Computed values

Within OFR2, SrCaAu<sub>2</sub>Pb<sub>2</sub> (#164) is found to have a DOS within ~0.2 eV of E<sub>F</sub> of 0.293 states/eV per atom.
CuPSe (Pmn21) was studied in HSEsol, where its DOS within ~0.2 eV of E<sub>F</sub> equals 0.284 states/eV per atom.
Hf<sub>2</sub>VMo<sub>2</sub> (#166) (+3.6% [11-20] uniaxial strain, lateral dimensions fixed) was studied in vdW-DF3-opt2, where its DOS within ~0.2 eV of E<sub>F</sub> equals 1.135 states/eV per atom.
Pt<sub>4</sub>Ag<sub>3</sub> (#139) was studied in DFT-HSE06, where its DOS within ~0.2 eV of E<sub>F</sub> equals 0.554 states/eV per atom.
Within rVV10, vanadium ditelluride (#160) (at the lattice parameters of TaTe<sub>2</sub>) is found to have a DOS within ~0.2 eV of E<sub>F</sub> of 0.482 states/eV per atom, an average electron speed at the Fermi level of 1.591 10⁵ m/s, a spin polarization P close to the Fermi level of 4.68 % and a maximum local spin moment of 1.118 Bohr magnetons.
Hf<sub>4</sub>RhAu (#123) was studied in DFT-PBEsol, where its DOS within ~0.2 eV of E<sub>F</sub> equals 0.539 states/eV per atom, its Voigt–Reuss–Hill shear modulus equals 61.27 GPa, its isotropic Young's modulus in the Voigt–Reuss–Hill (VRH) scheme equals 162.1 GPa, its elastic modulus C<sub>11</sub> equals 224.5 GPa, its elastic modulus C<sub>12</sub> equals 116.2 GPa and its elastic modulus C<sub>13</sub> equals 124.9 GPa.
Within HSE12s, Mo<sub>2</sub>Si<sub>3</sub>C<sub>5</sub> (010) (#44) (slab thickness = 15.3 Å) is found to have a DOS within ~0.2 eV of E<sub>F</sub> of 0.267 states/eV per atom.
ZrVNi2Si4 (P4mm) was studied in DFT-PBEsol, where its DOS within ~0.2 eV of E<sub>F</sub> equals 0.753 states/eV per atom, its spin polarization P close to the Fermi level equals 0.61 % and its maximum local spin moment equals 0.093 Bohr magnetons.
Within DFT-HSE06, Ta<sub>2</sub>AuZn (#35) is found to have a DOS within ~0.2 eV of E<sub>F</sub> of 0.494 states/eV per atom and an average electron speed at the Fermi level of 5.466 10⁵ m/s.
Within DFT (LDA), Y<sub>6</sub>FeSb<sub>2</sub> (#189) is found to have a DOS within ~0.2 eV of E<sub>F</sub> of 1.052 states/eV per atom and a maximum local spin moment of 0.000 Bohr magnetons.
HfTiIr<sub>2</sub>Ag<sub>2</sub>Ga<sub>2</sub> (#115) (at the lattice parameters of HfTiIr<sub>2</sub>Cu<sub>2</sub>Ga<sub>2</sub>) was studied in DFT-PBEsol, where its DOS within ~0.2 eV of E<sub>F</sub> equals 0.647 states/eV per atom.
WAl (#129) was studied in DFT-r2SCAN, where its DOS within ~0.2 eV of E<sub>F</sub> equals 0.419 states/eV per atom, its average electron speed at the Fermi level equals 5.016 10⁵ m/s, its direction-averaged Drude plasma frequency equals 4.548 eV, its ab-plane unscreened plasma frequency equals 5.149 eV, its intraband plasma energy for polarisation parallel to the c axis equals 3.006 eV and its direction-averaged ρλ equals 14.05 10⁻¹⁶ Ω m².
Within r2SCAN+SOC, RuRhPtAl<sub>3</sub> (#38) ((001) plane strained biaxially by +3%) is found to have a DOS within ~0.2 eV of E<sub>F</sub> of 0.225 states/eV per atom.
LaNiAs<sub>2</sub> (#129) (under biaxial strain of +2% in the (001) plane, other dimensions fixed) was studied in optB88-vdW, where its DOS within ~0.2 eV of E<sub>F</sub> equals 0.707 states/eV per atom.
TbB6 (Pm-3m) was studied in DFT-HSE06 (remark: doubtful: the cells may be in different spin or electronic states, so their differences needn't come from the stated change), where its DOS within ~0.2 eV of E<sub>F</sub> equals 0.903 states/eV per atom, its spin polarization P close to the Fermi level equals -90.46 % and its maximum local spin moment equals 5.854 Bohr magnetons.
Au<sub>3</sub>InSnBi (#146) (shear strain of +3.6% between the [11-20] and [1-100] directions) was studied in DFT-r2SCAN, where its DOS within ~0.2 eV of E<sub>F</sub> equals 0.395 states/eV per atom, its energy difference ΔE with respect to the unstrained lattice equals 0.647 meV per atom and its τ equals 0.256 GPa.
Within BLYP+U, CaY<sub>2</sub>InS (#123) (at the lattice parameters of CaLa<sub>2</sub>InS) is found to have a DOS within ~0.2 eV of E<sub>F</sub> of 0.624 states/eV per atom.
TaWGe<sub>2</sub>Si<sub>2</sub> (#123) was studied in optPBE-vdW, where its DOS within ~0.2 eV of E<sub>F</sub> equals 0.248 states/eV per atom.
Within r2SCAN+D3(BJ)-ATM, Hf<sub>5</sub>MoRu<sub>4</sub> (#123) is found to have a DOS within ~0.2 eV of E<sub>F</sub> of 0.430 states/eV per atom.
Within WC, MnNiGa<sub>4</sub> (#123) (at the lattice parameters of MnNiSi<sub>4</sub>) is found to have a DOS within ~0.2 eV of E<sub>F</sub> of 0.401 states/eV per atom, a spin polarization P close to the Fermi level of -14.17 % and a maximum local spin moment of 1.959 Bohr magnetons.
Within DFT-PBEsol, Mg<sub>3</sub>IrAu<sub>2</sub> (110) (#123) (slab thickness = 4.4 Å) is found to have a DOS within ~0.2 eV of E<sub>F</sub> of 0.706 states/eV per atom.
Hf3FeRh2 (P4/mmm) (+2.4% biaxial strain in the (001) plane) was studied in AM05, where its DOS within ~0.2 eV of E<sub>F</sub> equals 0.731 states/eV per atom, its spin polarization P close to the Fermi level equals 21.83 % and its maximum local spin moment equals 0.929 Bohr magnetons.
Y3Pd2Al (P4/mmm) was studied in DFT-r2SCAN, where its DOS within ~0.2 eV of E<sub>F</sub> equals 0.570 states/eV per atom.
Within WC, FeSi-type PtAl ((111) plane strained biaxially by +0.8%) is found to have a DOS within ~0.2 eV of E<sub>F</sub> of 0.213 states/eV per atom.
Within r2SCAN+D3(BJ), Ca2CdSnN (P4/mmm) is found to have a DOS within ~0.2 eV of E<sub>F</sub> of 0.533 states/eV per atom.
Within DFT-PBEsol, LaPtIrGe<sub>2</sub> (#119) is found to have a DOS within ~0.2 eV of E<sub>F</sub> of 0.612 states/eV per atom, a Voigt–Reuss–Hill shear modulus of 70.17 GPa, an isotropic Young's modulus in the Voigt–Reuss–Hill (VRH) scheme of 180.4 GPa, an elastic modulus C<sub>11</sub> of 218.6 GPa, an elastic modulus C<sub>12</sub> of 89.24 GPa and an elastic modulus C<sub>13</sub> of 108.9 GPa.
Within SCAN+rVV10, HfSnS<sub>2</sub>Se<sub>2</sub> (#8) is found to have a DOS within ~0.2 eV of E<sub>F</sub> of 0.159 states/eV per atom.
SrTaIr2Al (I-4m2, No. 119) (lattice fixed to that of SrHfIr2Al) was studied in LAK, where its DOS within ~0.2 eV of E<sub>F</sub> equals 0.581 states/eV per atom.
TiPt4Al (Cmmm) (+3% biaxial strain in the (001) plane, other dimensions held) was studied in DFT-r2SCAN, where its DOS within ~0.2 eV of E<sub>F</sub> equals 0.417 states/eV per atom, its energy difference ΔE with respect to the unstrained lattice equals 34.16 meV per atom and its mean in-plane stress (negative in compression) equals 11.03 GPa.
In<sub>2</sub>CdTe<sub>2</sub> (#11) was studied in DFT-HSE06, where its DOS within ~0.2 eV of E<sub>F</sub> equals 0.252 states/eV per atom.
Within DFT (LDA), Mn<sub>3</sub>Ge (#221) (up-up-down spin configuration) is found to have a DOS within ~0.2 eV of E<sub>F</sub> of 1.107 states/eV per atom, an average electron speed at the Fermi level of 2.120 10⁵ m/s, a spin polarization P close to the Fermi level of -5.41 % and a maximum local spin moment of 2.470 Bohr magnetons. When Mn3Ge (P63/mmc) is measured, the ordered moment is 2.5 μB (for Mn, roughly, at 100 K, by neutron diffraction, on a powder).
Within MS2, NbSn2S2Se4 (P3m1) (-2.4% biaxial strain in the (0001) plane) is found to have a DOS within ~0.2 eV of E<sub>F</sub> of 0.504 states/eV per atom.